DFT results

1. CsTmS₂ (R3̄m, #166), H interstitial: r2SCAN+rVV10 with HSE06 band edges (remark: 4f levels left out) trap level Et − Ev (+1/-1) 1.99 eV, trap depth Ec − Et (+1/-1) 1.01 eV
2. CsIO₃ (R3m, #160), S interstitial: the study of a defect in DD-RSH-CAM (with r2SCAN's lattice and size correction) DD-RSH-CAM donor transition level below the conduction band minimum 0.84 eV, deepest defect level from the nearest band edge (DD-RSH-CAM) 1.18 eV
3. BaV3O8 (P-1): r2SCAN+U largest phonon frequency in the Brillouin zone 958 cm^-1, highest longitudinal-optic mode frequency at the Brillouin zone centre 951 cm^-1, arithmetic mean of the phonon frequencies 381 cm^-1, ΘD from the first moment of the phonon DOS 731 K, widest gap in the phonon density of states 133 cm^-1, phonon zero-point energy EZP 70.8 meV per atom
4. ZnSiF₆ (R3̄, #148), (011̄2) facet: DFT-r2SCAN E_vac − E_VBM 10.2 eV
5. Ca₂CoHfO₆ (P2₁/c, #14): r2SCAN+U 3d orbital population per Co atom (occupied states) 6.9, centroid of the occupied Co 3d PDOS (E_VBM = 0) -3.43 eV, 5d orbital population per Hf atom (occupied states) 1.8, centroid of the occupied Hf 5d PDOS (E_VBM = 0) -2.98 eV, 2p orbital population per O atom (occupied states) 5.1, centroid of the occupied O 2p PDOS (E_VBM = 0) -2.00 eV
6. PbScO₂F (P4mm, #99): DFT-r2SCAN EFG Vzz (Pb) -12.4 ×10²¹ V/m², electric field gradient asymmetry η at the lead nucleus 0.00, EFG Vzz (Sc) 5.88 ×10²¹ V/m², electric field gradient asymmetry η at the scandium nucleus 0.00, magnitude of the Sc quadrupole coupling constant 31.3 MHz, highest ν_NQR(Sc) 6.70 MHz
7. YTc₂ (C2/c, #15): DFT-r2SCAN V/N 18 Å³/atom; vs expt.: YTc2 (P63/mmc): volume = 18.43 Å³/atom (diffraction)
8. chalcopyrite CdSiP₂, under uniaxial strain of +1.5% in the [100] direction, other dimensions fixed: PET-OMAD-S (machine-learned potential) (remark: without LO-TO splitting) highest phonon wavenumber at q = 0 (without LO–TO splitting) 462 cm^-1